Values from experiment

compound & method & unit cell volume [Å³] \\
\hline
ZrSiO4 (I41/amd, 24 atoms per cell, diffraction) & experiment & 263.7 \\
Fe2GaO4 (spinel, Fd-3m, 56 atoms per cell) & experiment & 586 \\
KNa2 (MgZn2 type (C14), P63/mmc, 12 atoms per cell) & experiment & 599.2 \\
W (bcc, Im-3m, 2 atoms per cell, hydrogen annealed at 1400 C) & experiment & 31.7 \\
Mn4SiTeBr2O7 (P21/m, 30 atoms per cell, 293 K, diffraction) & experiment & 462.4 \\
NdMgPt (P-62m, 9 atoms per cell, diffraction) & experiment & 199.8 \\
CrSi2 (hexagonal, P6222, 9 atoms per cell) & experiment & 108.3 \\
C4H11AuBIN2 (P-1, Z = 2, 120 K, diffraction) & experiment & 478.7 \\
Al2Si2H4O9 (Cc, Z = 4, diffraction) & experiment & 654.7 \\
CeVO4 (zircon, I41/amd, 24 atoms per cell) & experiment & 355.6 \\
Ti3SiC2 (312 MAX phase, P63/mmc, Z = 2) & experiment & 143.9 \\
SrCo2As2 (I4/mmm, 10 atoms per cell) & experiment & 183.2 \\
SiC (4H, P63mc, Z = 4) & experiment & 82.91 \\
ThB4Mo (Cmmm, Z = 4, diffraction) & experiment & 272.5 \\
Y2SiCO7 (P-1, Z = 2, diffraction) & experiment & 248.2 \\
Ta (bcc, Im-3m, 2 atoms per cell, 293 K) & experiment & 35.81 \\